DFT results

Pd5Pt2Ag2 (P-1) by r²SCAN -> local magnetic moment on Pt 0.30 Bohr magnetons
Y6TcO12 (R-3) by r²SCAN -> local magnetic moment on Tc 0.57 Bohr magnetons
Ba2Cu2F7 (P-1) by r²SCAN -> local magnetic moment on Cu 0.42 Bohr magnetons
RhPd8 (I4/mmm) by r²SCAN -> local magnetic moment on Rh 1.42 Bohr magnetons
CrSbS3 (chromium antimony trisulfide) (P2_1/m) by r2SCAN+rVV10 -> local magnetic moment on Cr 2.83 Bohr magnetons [measured: CrSbS3 (Pnma): ordered moment = 2.37 μB (for Cr, neutron powder diffraction)]
EuRu2GeAs (I4mm) by r²SCAN -> local magnetic moment on Eu 6.75 Bohr magnetons, local magnetic moment on Ru -0.05 Bohr magnetons
EuScSi2O7 (C2) by r²SCAN -> local magnetic moment on Eu 5.93 Bohr magnetons
NaNpTaO6 (P-31c) by r2SCAN+U -> local magnetic moment on Np 1.05 Bohr magnetons, local magnetic moment on O -0.05 Bohr magnetons
CsCrGeTe3 (P2_1/m) by r2SCAN+rVV10 -> local magnetic moment on Cr 3.17 Bohr magnetons
CsMn2SnCl8 (P-3) by r2SCAN+U+rVV10 -> local magnetic moment on Mn 4.23 Bohr magnetons, local magnetic moment on Sn -0.23 Bohr magnetons
Y3Co7Zn2 (R-3m) by r²SCAN -> local magnetic moment on Zn -0.05 Bohr magnetons
Cs2NbI2Cl4 (I4/mmm) by r2SCAN+rVV10 -> local magnetic moment on Nb 0.63 Bohr magnetons